{"compound": "BaMnNiP2 (barium manganese nickel phosphide)", "space_group": "I-4m2", "method": "r²SCAN", "μ_Mn [μB]": 3.21, "μ_Ni [μB]": -0.31, "μ_P [μB]": -0.10}
{"compound": "Pt2AuIn2", "space_group": "P4/mbm", "method": "r²SCAN", "absorption cross section per particle volume (C_abs/V) for a small sphere immersed in water, 400 to 700 nm [μm²/μm³]": 22, "absorption cross section per particle volume (C_abs/V) for a small sphere immersed in water, 700 to 1350 nm [μm²/μm³]": 5.0}
{"compound": "Ag2V2O7 (silver vanadium oxide)", "space_group": "C2/m", "method": "HSE", "calculated direct band gap [eV]": 1.55}
{"compound": "GaAl2N3 (gallium aluminum nitride)", "space_group": "Cmc21", "system": "on the lattice of InAl2N3", "experiment": "GaAl2N3 (alloy, P63mc): band gap 4.87 eV (film, optical transmittance and reflectance)", "method": "GW (G0W0 from r²SCAN)", "calculated VBM–CBM gap [eV]": 4.3}